Computed values

CaICl3 [P2/m] by HSE → calculated band gap Eg 2.86 eV
hexagonal niobium diboride, +2% uniaxial strain along [11-20], other dimensions held by DFT-LDA → calculated band gap Eg 0.00 eV [measured: unstrained NbB2 (P6/mmm): band gap = 0 eV (a metal, no gap)]
magnesium metaborate (MgB2O4) [P21/c] by PBE0 → calculated band gap Eg 7.82 eV
Cs4N6O3C3 [Pm] by HSE → calculated band gap Eg 5.39 eV